DFT results

At the WC level, tetragonal Al2PdMn in P4/mmm, #123 shows a net magnetic moment μ of 0.5 Bohr magnetons per atom.
Experimentally, unstrained GaCo2Fe (Fm-3m) has a net moment of 1.26 μB/atom. According to DFT (LDA), L21 GaCo2Fe (uniaxial [111] strain of +1.5%, laterally clamped) has a net magnetic moment μ of 1.2 Bohr magnetons per atom.
At the AM05 level, Mg4MnCd3S4Te4 in Cm (+1.5% uniaxial strain along [010]) shows a net magnetic moment μ of 0.3 Bohr magnetons per atom.
At the DFT-PBEsol level, orthorhombic PdNiCo6Fe6 in Amm2, #38 shows a net magnetic moment μ of 1.9 Bohr magnetons per atom.
At the DFT (r2SCAN) level, monoclinic Ru2RhSr6O12 in C2/m, #12 shows a net magnetic moment μ of 0.0 Bohr magnetons per atom.
According to r2SCAN+rVV10, monoclinic Ni4PtFe2 in Cm, #8 has a net magnetic moment μ of 1.3 Bohr magnetons per atom.
At the r2SCAN+rVV10 level, orthorhombic InCa4N in Cmcm, #63 shows a net magnetic moment μ of 0.0 Bohr magnetons per atom.
At the DFT (r2SCAN) level, hexagonal AmFrO2 in P63/mmc, #194 shows a net magnetic moment μ of 1.5 Bohr magnetons per atom.
At the DFT (r2SCAN) level, rhombohedral Mn2Zr in R-3m, #166 shows a net magnetic moment μ of 0.7 Bohr magnetons per atom.
At the DFT (r2SCAN) level, trigonal Zn3Co8Hf in P3m1, #156 shows a net magnetic moment μ of 1.0 Bohr magnetons per atom.
According to DFT (r2SCAN), Fe2Rh3Pd in P4/mmm has a net magnetic moment μ of 1.7 Bohr magnetons per atom.
According to DFT-PBEsol, orthorhombic CoLa3 in Pnma, #62 has a net magnetic moment μ of 0.0 Bohr magnetons per atom.
At the r2SCAN+rVV10 level, Rb2KAs2 in C2/c shows a net magnetic moment μ of 0.2 Bohr magnetons per atom.
According to r2SCAN+rVV10, β-NaFeO2-type CdGeN2 has a net magnetic moment μ of 0.0 Bohr magnetons per atom.
According to r2SCAN+rVV10, orthorhombic HgCuSI in Pna21, #33 has a net magnetic moment μ of 0.0 Bohr magnetons per atom.
At the DFT (r2SCAN) level, La2Ti2O7 in Cmc21 shows a net magnetic moment μ of 0.0 Bohr magnetons per atom.